r2SCAN predicts that KRhAs2O7 (P-1) has a calculated min. direct gap of 1.93 eV.
HSE06 predicts that BaSbF5 (Pbcm) has a calculated min. direct gap of 6.23 eV and a calculated band-gap energy (incl. SOC) of 6.09 eV.
HSE06 predicts that marcasite-type osmium diantimonide has a calculated min. direct gap of 1.47 eV.
HSE06 gives C2H4B7N7 (Pm) a calculated min. direct gap of 5.84 eV.
HSE06 gives Ba2ZrTe2S2 (I4/mmm) a calculated min. direct gap of 0.57 eV, a calculated band-gap energy (incl. SOC) of 0.34 eV and a calculated SOC-corrected minimum direct gap of 0.34 eV.
HSE06 gives kesterite-type CZGeS a calculated min. direct gap of 1.91 eV. As measured, it has a band gap of 2.25 eV (single crystal, spectroscopic ellipsometry at room temperature).
HSE06 predicts that HfZrI8 (P2) has a calculated min. direct gap of 2.92 eV and a calculated band-gap energy (incl. SOC) of 2.57 eV.
HSE06 predicts that C12H9Br2NO2S (P-1) has a calculated min. direct gap of 4.22 eV and a calculated band-gap energy (incl. SOC) of 4.21 eV.
r2SCAN predicts that MgMnScS4 (C2/c) has a calculated min. direct gap of 0.60 eV.
HSE06 predicts that Mg2GeTe4 (I-4) has a calculated min. direct gap of 1.72 eV.
r2SCAN gives ordered PtSe0.25S0.75 (P-4m2) a calculated min. direct gap of 0.62 eV and a calculated band-gap energy (incl. SOC) of 0.53 eV.
HSE06 predicts that KV(HPO3)2 (Cmc21) has a calculated min. direct gap of 2.95 eV.